DFT results

Task: estimate the PBEsol+DMFT result for CaPdS2O (space group Cmcm) (on the lattice of SrPdS2O).
Answer: coefficient of the T-linear term in the electronic heat capacity 7.675 mJ/(mol K²)

Q: What does r2SCAN+U+rVV10 give for In₂Mn₃Cl₈ (space group C2/m, no. 12)?
A: The constant-volume heat capacity at 50 K is 133 J/(mol K), the constant-volume heat capacity at 100 K is 233 J/(mol K), the constant-volume heat capacity at 200 K is 295 J/(mol K), the constant-volume heat capacity at 298 K is 311 J/(mol K), the constant-volume heat capacity at 600 K is 321 J/(mol K) and the constant-volume heat capacity at 1000 K is 322 J/(mol K).

Q: What does r²SCAN give for Cu₁₆Mg₆Si₇ (space group Fm3̄m, no. 225)?
A: The constant-volume heat capacity at 50 K is 151 J/(mol K), the constant-volume heat capacity at 100 K is 400 J/(mol K), the constant-volume heat capacity at 200 K is 603 J/(mol K), the constant-volume heat capacity at 298 K is 664 J/(mol K), the constant-volume heat capacity at 600 K is 708 J/(mol K) and the constant-volume heat capacity at 1000 K is 716 J/(mol K).

Q: What does r²SCAN give for Fe₄TaY (space group F4̄3m, no. 216)?
A: The hull distance is 100 meV per atom, the cohesive energy of the solid is 5.07 eV per atom, the D(EF) is 0.59 per eV per atom, the bare linear specific-heat coefficient γb is 8.34 mJ/(mol K²), the calculated density is 9.11 g/cm³ and the energy of formation including the spin-orbit interaction is 0.049 eV per atom.

Q: What does PBEsol+DMFT give for PtNi₂Ti (space group P4/mmm, no. 123) (+3% (001) biaxial strain)?
A: The coefficient of the T-linear term in the electronic heat capacity is 4.176 mJ/(mol K²).

Q: What does r²SCAN give for AuCaBa (space group P2₁/c, no. 14)?
A: The hull distance is 46 meV per atom, the cohesive energy of the solid is 3.08 eV per atom, the D(EF) is 0.72 per eV per atom, the bare linear specific-heat coefficient γb is 5.13 mJ/(mol K²), the calculated density is 5.30 g/cm³ and the energy of formation including the spin-orbit interaction is -0.568 eV per atom.

Q: What does r²SCAN give for WNb₁₄Sb (space group Cmmm, no. 65)?
A: The hull distance is 46 meV per atom, the cohesive energy of the solid is 6.34 eV per atom, the D(EF) is 1.00 per eV per atom, the bare linear specific-heat coefficient γb is 37.6 mJ/(mol K²), the calculated density is 9.25 g/cm³ and the energy of formation including the spin-orbit interaction is -0.050 eV per atom.

Task: estimate the r²SCAN result for In₄ScY₂La (space group R3̄m, no. 166).
Answer: hull distance 67 meV per atom, cohesive energy of the solid 3.78 eV per atom, D(EF) 0.59 per eV per atom, bare linear specific-heat coefficient γb 11.04 mJ/(mol K²) and calculated density 6.38 g/cm³

Q: What does r²SCAN give for CuPtMo₃N (space group P2₁3, no. 198)?
A: The hull distance is 0.0 meV per atom, the cohesive energy of the solid is 5.55 eV per atom, the D(EF) is 0.31 per eV per atom, the bare linear specific-heat coefficient γb is 4.44 mJ/(mol K²), the calculated density is 12.06 g/cm³ and the energy of formation including the spin-orbit interaction is -0.342 eV per atom.

Task: estimate the r²SCAN result for W₃Nb₄Ta (space group Pmna, no. 53).
Answer: hull distance 28 meV per atom, cohesive energy of the solid 7.23 eV per atom, D(EF) 0.91 per eV per atom, bare linear specific-heat coefficient γb 17.20 mJ/(mol K²), calculated density 13.44 g/cm³ and energy of formation including the spin-orbit interaction -0.025 eV per atom

Q: What does r²SCAN give for GaPd₃Sr₆ (space group P2₁/m, no. 11)?
A: The hull distance is 82 meV per atom, the cohesive energy of the solid is 3.02 eV per atom, the D(EF) is 0.53 per eV per atom, the bare linear specific-heat coefficient γb is 12.5 mJ/(mol K²) and the calculated density is 4.41 g/cm³.

Task: estimate the r²SCAN result for SrMgP2O7 (space group P21/c).
Answer: lattice vibrational entropy at 50 K 12 J/(mol K), lattice vibrational entropy at 100 K 46 J/(mol K), lattice vibrational entropy at 200 K 121 J/(mol K), lattice vibrational entropy at 298 K 184 J/(mol K), lattice vibrational entropy at 600 K 331 J/(mol K) and lattice vibrational entropy at 1000 K 459 J/(mol K)

Task: estimate the r²SCAN result for ZnHf₂ (space group I4/mmm, no. 139).
Answer: hull distance 0.0 meV per atom, cohesive energy of the solid 4.93 eV per atom, D(EF) 0.67 per eV per atom, bare linear specific-heat coefficient γb 4.74 mJ/(mol K²), calculated density 11.98 g/cm³ and energy of formation including the spin-orbit interaction -0.203 eV per atom

Task: estimate the PBEsol+DMFT result for NiSi (space group C2/m, no. 12).
Answer: coefficient of the T-linear term in the electronic heat capacity 1.496 mJ/(mol K²)
In the lab, NiSi (Pnma) shows a Sommerfeld coefficient of 1.73 mJ/(mol K²).

Task: estimate the PBEsol+DMFT result for GaMn₃ (space group P6₃/mmc, no. 194) (remark: not the ground state).
Answer: coefficient of the T-linear term in the electronic heat capacity 81.36 mJ/(mol K²)
Measurements on GaMn3 (tetragonal DO22, I4/mmm) find a Sommerfeld coefficient of 19 mJ/(mol K²) (polycrystal, fit below 5 K, low-temperature specific heat).

Task: estimate the r²SCAN result for Bi₂RuZr₄ (space group I4/mcm, no. 140).
Answer: hull distance 49 meV per atom, cohesive energy of the solid 5.29 eV per atom, D(EF) 0.78 per eV per atom, bare linear specific-heat coefficient γb 12.88 mJ/(mol K²), calculated density 8.67 g/cm³ and energy of formation including the spin-orbit interaction -0.459 eV per atom

Task: estimate the r²SCAN result for Pd₂Mg₁₀La (space group Fmmm, no. 69).
Answer: hull distance 39 meV per atom, cohesive energy of the solid 2.52 eV per atom, D(EF) 0.49 per eV per atom, bare linear specific-heat coefficient γb 15.1 mJ/(mol K²) and calculated density 3.47 g/cm³

Q: What does r2SCAN+rVV10 give for ordered CdSn₀.₅Si₀.₅As₂ (space group I4̄2m, no. 121)?
A: The hull distance is 48 meV per atom, the cohesive energy of the solid is 3.03 eV per atom, the D(EF) is 0.015 per eV per atom, the bare linear specific-heat coefficient γb is 0.12 mJ/(mol K²), the calculated density is 5.41 g/cm³ and the energy of formation including the spin-orbit interaction is -0.136 eV per atom.

Q: What does r²SCAN give for MoZrSi (space group Pnma, no. 62)?
A: The hull distance is 0.0 meV per atom, the cohesive energy of the solid is 6.09 eV per atom, the D(EF) is 0.42 per eV per atom, the bare linear specific-heat coefficient γb is 2.94 mJ/(mol K²) and the calculated density is 7.07 g/cm³.

Task: estimate the r²SCAN result for Zr2TiNi4As4 (space group Pm).
Answer: hull distance 28 meV per atom, cohesive energy of the solid 5.02 eV per atom, D(EF) 0.19 per eV per atom, bare linear specific-heat coefficient γb 5.0 mJ/(mol K²) and calculated density 7.44 g/cm³

Task: estimate the r2SCAN+rVV10 result for glassy Te₅₆Se₂₇Si₁₇ (remark: a learned potential made the glass).
Answer: vibrational entropy S_vib at room temperature 5.32 k_B per atom and zero-point energy per atom 26.9 meV per atom

Q: What does r2SCAN+rVV10 give for Mn₃K₂Te₄ (space group Ibam, no. 72)?
A: The constant-volume heat capacity at 50 K is 111.6 J/(mol K), the constant-volume heat capacity at 100 K is 176.4 J/(mol K), the constant-volume heat capacity at 200 K is 209.7 J/(mol K), the constant-volume heat capacity at 298 K is 217.8 J/(mol K), the constant-volume heat capacity at 600 K is 222.3 J/(mol K) and the constant-volume heat capacity at 1000 K is 224.1 J/(mol K).

Task: estimate the PBEsol+DMFT result for A15 PtV₃ (space group Pm3̄n, no. 223).
Answer: coefficient of the T-linear term in the electronic heat capacity 21.840 mJ/(mol K²)

Q: What does r2SCAN+rVV10 give for Mo₆AgTe₆ (space group C2/m, no. 12)?
A: The hull distance is 0.0 meV per atom, the cohesive energy of the solid is 4.41 eV per atom, the D(EF) is 0.28 per eV per atom, the bare linear specific-heat coefficient γb is 8.5 mJ/(mol K²), the calculated density is 7.38 g/cm³ and the energy of formation including the spin-orbit interaction is -0.235 eV per atom.

Task: estimate the r²SCAN result for MgSr₃Ba₄ (space group P4/mmm, no. 123).
Answer: hull distance 16 meV per atom, cohesive energy of the solid 1.92 eV per atom, D(EF) 0.79 per eV per atom, bare linear specific-heat coefficient γb 14.88 mJ/(mol K²) and calculated density 3.03 g/cm³

Q: What does r²SCAN give for PdCo₂Zr₅ (space group I4/mcm, no. 140)?
A: The hull distance is 65 meV per atom, the cohesive energy of the solid is 5.53 eV per atom, the D(EF) is 0.77 per eV per atom, the bare linear specific-heat coefficient γb is 14.48 mJ/(mol K²) and the calculated density is 7.61 g/cm³.

Task: estimate the r²SCAN result for ZnVTi (space group P2₁/m, no. 11).
Answer: hull distance 44 meV per atom, cohesive energy of the solid 3.74 eV per atom, D(EF) 0.45 per eV per atom, bare linear specific-heat coefficient γb 3.18 mJ/(mol K²) and calculated density 6.07 g/cm³

Task: estimate the r²SCAN result for melt-quenched amorphous Fe₇₄B₁₆Zr₁₀ (remark: a learned potential made the glass).
Answer: vibrational entropy S_vib at room temperature 3.22 k_B per atom and zero-point energy per atom 44.8 meV per atom

Q: What does r²SCAN give for Mn2RhIr6 (space group C2/m)?
A: The hull distance is 27 meV per atom, the cohesive energy of the solid is 6.27 eV per atom, the D(EF) is 0.88 per eV per atom, the bare linear specific-heat coefficient γb is 18.72 mJ/(mol K²), the calculated density is 18.03 g/cm³ and the energy of formation including the spin-orbit interaction is -0.207 eV per atom.

Task: estimate the PBEsol+DMFT result for Ru₃As (space group Pm3̄n, no. 223).
Answer: coefficient of the T-linear term in the electronic heat capacity 20.120 mJ/(mol K²)

Q: What does r²SCAN give for SrCo12B6 (space group R-3m)?
A: The hull distance is 22 meV per atom, the cohesive energy of the solid is 5.21 eV per atom, the D(EF) is 0.47 per eV per atom, the bare linear specific-heat coefficient γb is 21.3 mJ/(mol K²) and the calculated density is 7.50 g/cm³.

Q: What does r²SCAN give for Ca3Rh4In4 (space group I-43m)?
A: The hull distance is 67 meV per atom, the cohesive energy of the solid is 3.95 eV per atom, the D(EF) is 0.45 per eV per atom, the bare linear specific-heat coefficient γb is 11.7 mJ/(mol K²) and the calculated density is 6.41 g/cm³.